MACE-MPA-0 (machine-learned potential) run on Pb2HfZrO6 in P4/mmm, No. 123 (remark: without LO-TO splitting) finished: top optical phonon = 740 cm⁻¹
vdW-DF2 run on NbCu in P63/mmc, No. 194 (remark: without LO-TO splitting) finished: top optical phonon = 291 cm⁻¹
r²SCAN run on Ba2NdGaO5 in P21, No. 4 (remark: without LO-TO splitting) finished: top optical phonon = 686 cm⁻¹
GGA-PBEsol run on delafossite copper aluminum oxide in R-3m, No. 166 (remark: without LO-TO splitting) finished: top optical phonon = 756 cm⁻¹ [expt.: highest zone-centre phonon = 767.2 cm⁻¹ (rhombohedral delafossite, Raman spectroscopy)]
r2SCAN+rVV10 run on TaOF3 in Cmcm (remark: without LO-TO splitting) finished: top optical phonon = 987 cm⁻¹
GGA-PBEsol run on B3N2P in I-4m2 (remark: without LO-TO splitting) finished: top optical phonon = 1036 cm⁻¹
GGA-PBEsol run on NbRh2Al in P4/mmm (remark: without LO-TO splitting) finished: top optical phonon = 342 cm⁻¹
PET-OMat-S+D3(BJ) (machine-learned potential) run on Al3PAs2 in P3m1, No. 156 (remark: without LO-TO splitting) finished: top optical phonon = 435 cm⁻¹